According to PBEsol, CsCd2BO3Cl2 (No. 155) has an ε(0) of 6. Measurements on BaWO4 (I41/a) find a static permittivity of 8.1 (scheelite, ceramic, microwave frequency). At the r²SCAN level, scheelite-type BaWO4 (I41/a) shows an ε(0) of 9. At the r²SCAN level, TeO3 (tellurium trioxide) (No. 52) shows an ε(0) of 9. According to PBEsol, SeO2 (selenium dioxide) (No. 40) has an ε(0) of 11. According to r2SCAN+rVV10, BeGaAsTe (R3m) has an ε(0) of 11. According to r²SCAN, Cu3NbSeS3 (No. 160) has an ε(0) of 7. At the r²SCAN level, BaSr2MgSi2O8 (No. 164) shows an ε(0) of 16. According to r2SCAN+U and HSE06, SnMoO4 (No. 65) has an ε(0) of 15. According to r²SCAN, Ga5P3Se2S (Pmm2) has an ε(0) of 11. In experiments on LiMgPO4 (Pnma), the static permittivity is 6.4 (ceramic, sintered at 950 °C). According to PBEsol, olivine-type lithium magnesium phosphate has an ε(0) of 8. At the r²SCAN level, Er2(C2O4)(HPO3)2·4H2O (No. 2) shows an ε(0) of 6. According to r²SCAN, GaAl(BO3)2 (No. 148) has an ε(0) of 9. At the r2SCAN+U and HSE06 level, Ni6PdO8 (No. 225) shows an ε(0) of 11. At the r²SCAN level, La4S2TeSeH4 (C2/m) (+1.5% biaxial strain in the (010) plane, other dimensions held) shows an ε(0) of 16. According to r2SCAN and r2SCAN+rVV10, meyerhofferite (CaB3O3(OH)5·H2O) has an ε(0) of 5. At the r2SCAN+rVV10 and PBEsol+U level, Bi6MnTe10 (No. 166) shows an ε(0) of 68. As measured, HfSiO4 (I41/amd) has a static permittivity of 9.71 (powder, LCR meter at 1 MHz). At the r2SCAN0 level, HfSiO4 (hafnium silicate) (No. 141) shows an ε(0) of 11. At the PBEsol level, NaCd2GaO4 (No. 121) (remark: doubtful) shows an ε(0) of 9. According to r2SCAN+rVV10 and HSE06, MnC10O2N8H8 (No. 2) has an ε(0) of 4. At the PBEsol level, ZnCd3SSe2Te (No. 1) (remark: doubtful) shows an ε(0) of 11. As measured, Cr2O3 (R-3c) has a static permittivity of 12. According to PBEsol+U, α-chromia has an ε(0) of 11. At the PBEsol level, LiBiOSe (No. 129) shows an ε(0) of 62. Experimentally, Sr4Ta2O9 (phase not stated) has a static permittivity of 38 (ceramic, at microwave frequency). At the r²SCAN level, Sr4Ta2O9 (No. 165) shows an ε(0) of 14. At the r²SCAN level, Nb2Rh2InSb (No. 122) shows an ε(0) of 33.